First-principles data

Fe3GeO6 (C2); r2SCAN+U; theoretical density 5.13 g/cc; energy relative to the most stable decomposition products 51 meV/atom; D(EF) 0.10 per eV per atom
VGdB₄ (#191); r2SCAN meta-GGA; modulus of elasticity in shear 211 GPa; Young's modulus 477 GPa
La₂PSe (#123); DFT (PBEsol); average volume per atom 27 Å3/atom
K3VTe2S2 (Fmm2); r2SCAN+rVV10; enthalpy of formation -1.1 eV atom⁻¹
Mn₃Cu₂O₈ (#160); r2SCAN+U; average volume per atom 11 Å3/atom [observed: Mn3Cu2O8 (C2/m): volume 10.04 Å³/atom (diffraction)]
AlKBr₄ (#52); r2SCAN meta-GGA; average volume per atom 34 Å3/atom
HgAsS₃ (#2); r2SCAN+rVV10; net magnetic moment μ 0.0 Bohr magnetons per atom
AlCuCl₄ (#112); r2SCAN+D4; average volume per atom 24 Å3/atom [observed: AlCuCl4 (Pna21): volume 25.06 Å³/atom (293 K, diffraction)]
CsNaCdO2 (C2/m); r2SCAN meta-GGA; theoretical density 4.93 g/cc; cohesive energy per atom 2.99 eV atom⁻¹
CeRuC2 (Cmcm); PBEsol, Reuss's bound at 300 K; Reuss lower bound on the bulk modulus at room temperature from GGA-PBEsol 174 GPa
scheelite-type HfGeO₄; HSE06 hybrid DFT; theoretical E_gap 6.2 eV
MnNiLa₂O₆ (#225); r2SCAN meta-GGA; average volume per atom 11 Å3/atom
Al₃NiCu (#156), same cell size and shape as PtNiAl₃; DFT (PBEsol); theoretical E_gap 0.0 eV
VCoAs2 (P-3m1); r2SCAN meta-GGA; theoretical density 7.17 g/cc; energy relative to the most stable decomposition products 21 meV/atom; cohesive energy per atom 4.21 eV atom⁻¹; D(EF) 0.35 per eV per atom
InCdAgLu (#216); r2SCAN meta-GGA; theoretical density 9.99 g/cc; energy relative to the most stable decomposition products 70 meV/atom; cohesive energy per atom 2.94 eV atom⁻¹; D(EF) 0.27 per eV per atom
α-BeH₂; diffusion Monte Carlo on cohesion (with LDA's fixed nodes); E_coh (DMC) 2.80 eV atom⁻¹